We ran r²SCAN on rhombohedral BiScIn2O6 (space group R3, no. 146) and found that its vibrational entropy (50 K) is 18 J/(mol K), its vibrational entropy (100 K) is 60 J/(mol K), its vibrational entropy (200 K) is 150 J/(mol K), its vibrational entropy (298 K) is 225 J/(mol K), its vibrational entropy (600 K) is 381 J/(mol K) and its vibrational entropy (1000 K) is 504 J/(mol K).

When monoclinic Y2Cu2O5 (space group C2/m, no. 12) is calculated with r²SCAN, the vibrational entropy (50 K) is 13.5 J/(mol K), the vibrational entropy (100 K) is 50.4 J/(mol K), the vibrational entropy (200 K) is 130.5 J/(mol K), the vibrational entropy (298 K) is 197.1 J/(mol K), the vibrational entropy (600 K) is 336.6 J/(mol K) and the vibrational entropy (1000 K) is 447.3 J/(mol K). Measurements on Y2Cu2O5 (Pna21) find a standard entropy of 196.5 J/(mol K) (powder, 298.15 K, adiabatic calorimetry).

When orthorhombic Mn2Ir (space group Cmcm, no. 63) is calculated with r²SCAN, the vibrational entropy (50 K) is 6.9 J/(mol K), the vibrational entropy (100 K) is 28.2 J/(mol K), the vibrational entropy (200 K) is 66.9 J/(mol K), the vibrational entropy (298 K) is 93.9 J/(mol K), the vibrational entropy (600 K) is 144.6 J/(mol K) and the vibrational entropy (1000 K) is 182.4 J/(mol K).

When FeTa2O6 (space group P42/mnm) is calculated with r²SCAN+U, the vibrational entropy (50 K) is 14.4 J/(mol K), the vibrational entropy (100 K) is 46.8 J/(mol K), the vibrational entropy (200 K) is 117.9 J/(mol K), the vibrational entropy (298 K) is 180.0 J/(mol K), the vibrational entropy (600 K) is 314.1 J/(mol K) and the vibrational entropy (1000 K) is 423.0 J/(mol K).